Al3B3P4As2 (Cm), point defect Ga_B (next to 1 As and 3 P), 1 out of 6 / DFT-HSE06 / lattice constant a 19.04 Å / lattice constant b 3.628 Å / lattice constant c 6.331 Å / mean distance from the doped site to its 4 nearest neighbours 2.377 Å / change in volume per atom 4.086 %
amorphous Ge16Se75S9 / r2SCAN+rVV10 (remark: a learned potential made the glass; its conductivities tend to be high) / Cahill-Pohl minimum thermal conductivity at 300 K 0.23 W/(m K) / Cahill-Pohl minimum thermal conductivity at high temperature 0.23 W/(m K) / longitudinal speed of sound 2.05 km/s / transverse speed of sound 1.04 km/s
LiAgHgSiSe3Te (P1) / N12 / calculated band gap 0.52 eV
Y4Ga3Al (Pmm2) / DFT-r2SCAN (remark: metallic, and in good metals electrons carry most of the heat) / bulk over shear modulus 1.51 / longitudinal sound speed 5.11 km/s / transverse sound speed 3.03 km/s / mean sound speed 3.36 km/s / Debye temperature 345 K / minimum lattice thermal conductivity 0.74 W/(m K)
C16H14Cl3N3O (P-1) / r2SCAN+rVV10 shifted to the HSE06 gap / refractive index at long wavelengths 1.95 / electronic permittivity 3.79 / refractive index at 589 nm 2.12 / birefringence at long wavelengths 0.720 / birefringence at 589 nm 1.041 / onset of direct absorption at 1 per μm 2.93 eV
Na3AlB4O9 (P21/m) / r2SCAN+SOC / valence spin splitting 0.00 meV / valence spin splitting coefficient α 0.00 eV Å / conduction spin splitting 0.00 meV / conduction spin splitting coefficient α 0.00 eV Å
W2Tc2O13 (P-1) / G₀W₀@r2SCAN / calculated band gap by G0W0 2.65 eV
ZrRh5As (P4/mmm) / DFT-r2SCAN / electrons per atom (filled shells, As 4p) 3.4 / band centre from the Fermi level (filled shells, As 4p) -4.97 eV
RbCuCrF6 (C2) / r2SCAN+U / electrons per atom (filled shells, Rb 4p) 6.0 / band centre from the valence band top (filled shells, Rb 4p) -9.14 eV / electrons per atom (filled shells, Cu 3d) 9.1 / band centre from the valence band top (filled shells, Cu 3d) -3.44 eV / electrons per atom (filled shells, Cr 3d) 3.9 / band centre from the valence band top (filled shells, Cr 3d) -2.18 eV
magnesium hydrogen selenite (P21/c), evaluated at temperature T = 300 K / DFT-r2SCAN / lattice thermal conductivity within one 100 nm grain (a) 2.8 W/(m K) / lattice thermal conductivity within one 100 nm grain (b) 1.9 W/(m K) / lattice thermal conductivity within one 100 nm grain (c) 2.5 W/(m K)
BaAlSn3 (I4mm) / DFT-r2SCAN / formation energy -0.36 eV/atom
HfO2 (Pca21), Sc on Hf's site next to Zr on Hf's site / DFT-HSE06 / binding energy (positive if they attract) (Sc_Hf(0) + Zr_Hf(0) → Sc_Hf–Zr_Hf(0)) 0.01 eV / binding energy (positive if they attract) (Sc_Hf(-1) + Zr_Hf(0) → Sc_Hf–Zr_Hf(-1)) 0.02 eV
Ti2Ta3Nb4WS16 (P-6m2) / r2SCAN+rVV10 / density 6.03 g/cm³ / cohesive energy 5.97 eV/atom / states at Fermi level 0.233 per eV per atom
Fr2RbPdF6 (I4/mmm) / DFT-HSE06 / sizes of the largest moments within atomic spheres (Pd) 0.62 μB / sizes of the largest moments within atomic spheres (F) 0.12 μB
Ni2GaSb (P-6m2), in the Ni2SnSb lattice / r2SCAN+rVV10 / density of states within about 0.2 eV of the Fermi level 0.548 states/eV per atom / mean Fermi velocity 6.339 10⁵ m/s
Si0.35C0.11N0.33H0.21 glass (2.278 g/cm3) / r2SCAN+rVV10 (remark: a learned potential made the glass) / electronic dielectric constant 4.14 / static dielectric constant 7.12
In2Al5As6Sb (R3m), under biaxial strain of -0.75% in the (0001) plane / MACE-MPA-0+D3(BJ) (machine-learned potential) / energy relative to the unstrained cell 1.165 meV/atom / mean in-plane stress, positive in tension -1.010 GPa
TaNb4In (C2/m) / DFT-r2SCAN / states at the Fermi level 0.93 per eV per atom
L12 FePt3 / WC (remark: not the ground state) / density of states within about 0.4 eV of the Fermi level 1.069 states/eV per atom / spin polarisation near the Fermi level -39.30 % / largest spin moment on one atom 3.301 μB [measured: ordered moment 3.3 μB (for Fe, neutron diffraction)]
KScO2 (R-3m), point defect Sc_K / r2SCAN with HSE06 band edges / emission width at 300 K (hole capture at charge +1) 0.74 eV
Sc3Mg3PtSi2 (P-62m) / DFT-r2SCAN / quadrupole coupling size (Mg) 4.98 MHz / highest NQR line (Mg) 1.44 MHz / field gradient's asymmetry (Si) 0.00
MgPd9Ga2 (P4/mmm) / DFT-r2SCAN / volume 14.8 Å³/atom
CoIn2Sn (Cmcm) / DFT-r2SCAN / mean Bader basin volume (Co) 14.9 Å³ / mean Bader basin volume (In) 24.6 Å³ / mean Bader basin volume (Sn) 23.6 Å³
Cs2SnP2Se6 (P21/c) / r2SCAN+rVV10 / field gradient Vzz (Sn) -9.40 ×10²¹ V/m² / field gradient's asymmetry (Sn) 0.10